SiTe [R3m] was studied in HSE, where its calculated minimum direct band gap equals 0.34 eV. Na5TlSn3 [P21/c, monoclinic] was studied in HSE, where its calculated minimum direct band gap equals 0.58 eV, its bandgap calculated with spin–orbit coupling (SOC) equals 0.46 eV and its calculated minimum direct band gap with spin-orbit coupling equals 0.57 eV. Ca6PuO8 [Fm-3m, cubic] was studied in r2SCAN+U, where its calculated minimum direct band gap equals 1.92 eV and its bandgap calculated with spin–orbit coupling (SOC) equals 1.61 eV. RbKMnBr4 [P21/m, monoclinic] was studied in r2SCAN+U+rVV10, where its calculated minimum direct band gap equals 4.23 eV. Within HSE, Sr2CuCl6 [P21/c] is found to have a calculated minimum direct band gap of 2.89 eV. NaCaInBr4 [Imma, orthorhombic] was studied in r2SCAN+rVV10, where its calculated minimum direct band gap equals 3.56 eV. ordered Sn0.5Ge0.5S [P21/m, monoclinic] was studied in HSE, where its calculated minimum direct band gap equals 1.53 eV, its bandgap calculated with spin–orbit coupling (SOC) equals 1.13 eV and its calculated minimum direct band gap with spin-orbit coupling equals 1.52 eV. Rb3BrCl2 [Immm, orthorhombic] was studied in HSE, where its calculated minimum direct band gap equals 5.84 eV, its bandgap calculated with spin–orbit coupling (SOC) equals 5.71 eV and its calculated minimum direct band gap with spin-orbit coupling equals 5.71 eV. BaNiCl5 [Immm, orthorhombic] was studied in r2SCAN+U+rVV10, where its calculated minimum direct band gap equals 0.77 eV. Within HSE, ordered Sr0.5Ca0.5O2 [C2, monoclinic] is found to have a calculated minimum direct band gap of 5.60 eV. Y3ScO6 [R-3, rhombohedral] was studied in HSE, where its calculated minimum direct band gap equals 6.22 eV and its bandgap calculated with spin–orbit coupling (SOC) equals 6.20 eV. K3Ho2YO6 [C2/m, monoclinic] was studied in HSE (remark: 4f levels left out), where its calculated minimum direct band gap equals 5.71 eV. KAg2SbS4 [I-42m, tetragonal] was studied in HSE, where its calculated minimum direct band gap equals 2.07 eV, its bandgap calculated with spin–orbit coupling (SOC) equals 1.27 eV and its calculated minimum direct band gap with spin-orbit coupling equals 2.08 eV. Bi2CdTcO6 [R3, rhombohedral] was studied in HSE, where its calculated minimum direct band gap equals 2.59 eV. Within HSE, diaspore-type gallium oxyhydroxide is found to have a calculated minimum direct band gap of 5.48 eV and a bandgap calculated with spin–orbit coupling (SOC) of 5.46 eV. Measurements on GaO(OH) (Pnma) find a band gap of 5.27 eV (film). Measurements on GaO(OH) (α, Pnma) find an optical gap of 5.27 eV (direct allowed transition, sol-gel dip-coated film on quartz, UV-VIS absorption). Within HSE, C6H12N2O4Pd [P-1, triclinic] is found to have a calculated minimum direct band gap of 4.86 eV and a bandgap calculated with spin–orbit coupling (SOC) of 4.81 eV. C10H4O2S4 [P-1, triclinic] was studied in HSE, where its calculated minimum direct band gap equals 1.81 eV and its bandgap calculated with spin–orbit coupling (SOC) equals 1.79 eV. Cs3Na2I3Cl2 [I4/mmm, tetragonal] was studied in HSE, where its calculated minimum direct band gap equals 4.75 eV, its bandgap calculated with spin–orbit coupling (SOC) equals 4.40 eV and its calculated minimum direct band gap with spin-orbit coupling equals 4.40 eV. K2GdF5 [Pnma, orthorhombic] was studied in HSE, where its calculated minimum direct band gap equals 9.02 eV. Within HSE, MgSnO3 [R3c] is found to have a calculated minimum direct band gap of 4.36 eV, a bandgap calculated with spin–orbit coupling (SOC) of 4.23 eV, a mass per unit volume of 5.73 g/cm^3 and a formation energy with respect to competing phases of 13 meV atom⁻¹. Measurements on MgSnO3 (phase not stated) find an optical gap of 3.38 eV (film, direct allowed, spray-deposited from 1:1 Mg:Sn solution, annealed at 500 C, Tauc plot). Cu2Ti3O8 [C2/m, monoclinic] was studied in HSE, where its calculated minimum direct band gap equals 3.74 eV. ordered Ta1.8Nb0.2O5 [I-4, tetragonal] was studied in HSE, where its calculated minimum direct band gap equals 4.43 eV, its bandgap calculated with spin–orbit coupling (SOC) equals 4.36 eV and its calculated minimum direct band gap with spin-orbit coupling equals 4.41 eV. Within HSE, RbGa2P5O16 [Pc] is found to have a calculated minimum direct band gap of 6.70 eV and a bandgap calculated with spin–orbit coupling (SOC) of 6.70 eV. CuMn2(PO4)3 [P-1, triclinic] was studied in HSE, where its calculated minimum direct band gap equals 2.38 eV. manganese(III) fluoride [I41/a, tetragonal] was studied in r2SCAN+U+rVV10, where its calculated minimum direct band gap equals 1.14 eV. C19H10ClNO4 [Cc, monoclinic] was studied in HSE, where its calculated minimum direct band gap equals 1.98 eV and its bandgap calculated with spin–orbit coupling (SOC) equals 1.98 eV. CsAmO4 [P21/c, monoclinic] was studied in HSE, where its calculated minimum direct band gap equals 1.20 eV. AgCuF6 [R-3] was studied in HSE, where its calculated minimum direct band gap equals 3.10 eV. P4N4Cl8 [P42/n] was studied in HSE, where its calculated minimum direct band gap equals 5.48 eV and its bandgap calculated with spin–orbit coupling (SOC) equals 5.43 eV. Within r2SCAN+U, NaMn2AcF8 [I-4, tetragonal] is found to have a calculated minimum direct band gap of 4.66 eV and a bandgap calculated with spin–orbit coupling (SOC) of 4.63 eV. Within HSE, protactinium tetrabromide [I41/amd, tetragonal] is found to have a calculated minimum direct band gap of 3.04 eV. Within HSE, magnesium fluoride [Pbcn, orthorhombic] is found to have a calculated minimum direct band gap of 9.66 eV and a bandgap calculated with spin–orbit coupling (SOC) of 9.66 eV. Measurements on MgF2 (P42/mnm) find an optical gap of 11.8 eV (single crystal, approximate one-photon absorption edge) and a band gap of 12.4 eV (reflectance).